DFT results

Calculations on electrons in Al3O3N [Pnma] with r2SCAN + spin-orbit coupling yield a peak relaxation-time-normalized power factor at 300 K of 2.5 ×10¹⁰ W/(m K² s), a peak relaxation-time-normalized power factor at 600 K of 7.1 ×10¹⁰ W/(m K² s) and a peak relaxation-time-normalized power factor at 900 K of 13 ×10¹⁰ W/(m K² s).
With r2SCAN+rVV10, we obtain for AcNbO4 [Pnma] a density ρ of 7.41 g/cm3 and an E_coh of 7.12 eV atom⁻¹.
Calculations on a thin film exposing the (110) face of MnAu₂Zn (roughly 9 angstroms thick) with r2SCAN yield a work function of 4.6 eV.
Calculations on Ba₂RhPt₃Sb₄ [P-4m2, no. 115] with r2SCAN yield a 5p orbital population per Ba atom (occupied states) of 6.0, an occupied Ba 5p band center relative to the Fermi level of -13.55 eV, a 4d orbital population per Rh atom (occupied states) of 8.6, an occupied Rh 4d band center relative to the Fermi level of -2.09 eV, a 5d orbital population per Pt atom (occupied states) of 9.2 and an occupied Pt 5d band center relative to the Fermi level of -3.56 eV.
With r2SCAN, we obtain for NiIrCuSn [F-43m, no. 216] a 5s orbital population per Sn atom (occupied states) of 1.4, an occupied Sn 5s band center relative to the Fermi level of -9.07 eV, a 5p orbital population per Sn atom (occupied states) of 2.9 and an occupied Sn 5p band center relative to the Fermi level of -4.79 eV.
With LDA+SOC, we obtain for Ba₅Ga₆ [P-6m2, no. 187] a D(E) averaged from about 0.4 eV below to about 0.4 eV above E_F of 0.627 states/eV per atom.
With CAM-B3LYP, we obtain for Cd₄P₂I₃ [Pbca, no. 61] (lattice parameters and atomic positions from r2SCAN+rVV10) a calculated smallest direct band-gap energy E_g,dir of 4.93 eV.
With r2SCAN, we obtain for AgMgScF6 [P-31c] an average Ag Bader charge of 0.83 e, an average Mg Bader charge of 1.79 e, an average Sc Bader charge of 2.24 e and an average F Bader charge of -0.81 e.
With HSE06, we obtain for In at the Sc position in Sc₄ZrN₄ [I4/m, no. 87] (1 out of 16) a D(E) averaged from about 0.4 eV below to about 0.4 eV above E_F of 0.283 states/eV per atom.
With r2SCAN, we obtain for Lu2(CN2)3 [R32] a volume of 15 Å³/atom. Experimentally, it has a volume of 15.16 Å³/atom (293 K, diffraction).
Calculations on Be₃₅PdSe₃₆ [Cm, no. 8] with r2SCAN yield a maximum local magnetic moment of 0.79 μB, a magnetisation μ_0M of 0.00 T and an energy by which FM order is favored over the best competing order of -22 meV per magnetic atom.
With r2SCAN+rVV10, we obtain for C₇H₅CaNO₅ [P2₁/c, no. 14] a 2p orbital population per C atom (occupied states) of 2.5, a mean energy of the filled carbon 2p states measured from the valence band edge of -4.82 eV, a 2p orbital population per O atom (occupied states) of 4.8, a mean energy of the filled oxygen 2p states measured from the valence band edge of -2.66 eV, a 2p orbital population per N atom (occupied states) of 3.6 and a mean energy of the filled nitrogen 2p states measured from the valence band edge of -3.40 eV.
Calculations on SrPdF6 [Fm-3m] with G0W0+BSE yield an E_opt (first bright exciton) of 5.300 eV.
Calculations on an O monovacancy in sodium zinc phosphate (NaZnPO₄) [P2₁/c, no. 14] (4e site (0.31, 0.64, 0.09)) with DD-RSH-CAM (remark: further charges may be stable) yield a (+2/0) CTL above the VBM of 4.81 eV and a (+2/0) CTL below the CBM of 4.20 eV.
With r2SCAN+rVV10, we obtain for NiCoMnMo₄B₇N₇SeS₇Br₃Cl₃ [P3, no. 143] an E_f of -1.1 eV atom⁻¹.
With HSE06, we obtain for N on O's site in MoO3 [Pna21] (site 4a at 0.25 0.27 0.04) a (+3/+2) CTL above the VBM of 1.74 eV and a (+3/+2) CTL below the CBM of 1.34 eV.
Calculations on K₂CuP₂O₇ [P-42₁m, no. 113] with r2SCAN and HSE06 yield a piezoelectric stress coefficient e_33 maximized over crystal orientation of 0.02 C/m², a longitudinal piezoelectric d constant maximised over direction of 0.7 pC/N, a largest shear component of the piezoelectric strain tensor of 2.5 pC/N, an abs(d_h) of 0.0 pC/N, a maximum longitudinal piezoelectric voltage coefficient g_33* of 14.8 mV m/N and a highest thickness coupling coefficient k_t² of 0.0 %.
With r2SCAN, we obtain for Sc₄ZrO (01-18) [R-3m, no. 166] a γ_surf of 1.3 J m⁻².
Calculations on Ca₂MgN₂ [C2/m, no. 12] with PBEsol yield a volume of 17 Å³/atom.
With r2SCAN, we obtain for K₂Li₂ZrO₄ [C2/m, no. 12] a hole effective mass m_h* at 4° from [100] of 1.9 m_e, an effective mass of holes in the b direction of 4.9 m_e and an effective mass of holes at 4° to the ab-plane normal of 14 m_e.
Calculations on Co3PdTe4 [P-42m] with r2SCAN+rVV10 yield a density ρ of 7.29 g/cm3, an energy relative to competing phases of 156 meV per atom, an E_coh of 3.73 eV atom⁻¹ and an electronic DOS g(E_F) of 0.67 per eV per atom.
Calculations on Ta₂VFe₄Al [P4/mmm, no. 123] with r2SCAN yield a maximum local magnetic moment of 1.46 μB, a magnetisation μ_0M of 0.00 T and a spin polarization ratio at the Fermi energy (absolute value) of 0.00 %.
With r2SCAN+rVV10, we obtain for Ba₂Ge₂Se₅ [Pnma, no. 62] (600 K) a 100 × F_cubic/F_harmonic at classical thermal displacements of 29, a percentage of the inverse lifetime of heat-carrying phonons due to four-phonon collisions of 12 and a percentage contribution of tunneling to thermal conductivity of 29.
Calculations on Y₂ScN₃ [P-3m1, no. 164] (300 K) with r2SCAN yield a 100 × F_cubic/F_harmonic at classical thermal displacements of 11, a percentage of the inverse lifetime of heat-carrying phonons due to four-phonon collisions of 9 and a percentage contribution of tunneling to thermal conductivity of 4.
With r2SCAN, we obtain for a neutral Mn monovacancy in ErMn₁₂ [I-4m2, no. 119] (Wyckoff site 8h, x = 0.25, y = 0.75, z = 0.25, manganese-rich growth) a formation energy before geometry optimization of 1.67 eV and a net magnetic moment change without the 4f contribution of 4.6 μB.
With r2SCAN+rVV10, we obtain for BaAl₂As₂ [P2₁/c, no. 14] an E above hull of 13 meV per atom, an E_coh of 4.03 eV atom⁻¹ and a density ρ of 4.39 g/cm3.
Calculations on Ba₂Mg₂Au₂SiGe₃ [C2, no. 5] with r2SCAN yield an E_f of -0.6 eV atom⁻¹.
Calculations on MoCuZn [P4mm, no. 99] with HSE06 yield a lowest zone-center optical phonon frequency (negative if imaginary) of 70.37 1/cm.
Calculations on IrZn₂ [Cmcm, no. 63] with r2SCAN yield an absorptive part of the interband relative permittivity at 3 eV of 14 and an absorptive part of the interband relative permittivity at 5 eV of 11.
Calculations on C28H38Br2Cu2N2P2PtS2 [P-1] with r2SCAN+rVV10 yield a mean Bader atomic volume of nitrogen of 22.4 Å^3, a mean Bader atomic volume of hydrogen of 6.6 Å^3, a mean Bader atomic volume of platinum of 24.5 Å^3, a mean Bader atomic volume of copper of 15.5 Å^3, a mean Bader atomic volume of carbon of 11.5 Å^3 and a mean Bader atomic volume of phosphorus of 9.5 Å^3.
Calculations on BaFe₂F₇ [P-1, no. 2] with r2SCAN+U yield a width of the fully spin-polarized energy window below the VBM of 1.77 eV and a width of the fully spin-polarized energy window above the CBM of 3.01 eV.
With r2SCAN shifted to the HSE06 gap, we obtain for sodium arsenide (Na₃As) [Fm-3m, no. 225] a direct-transition absorption coefficient α(589 nm) of 8.1 per μm and a photovoltaic efficiency limit of a 0.5 μm film from direct optical transitions of 27.0 %.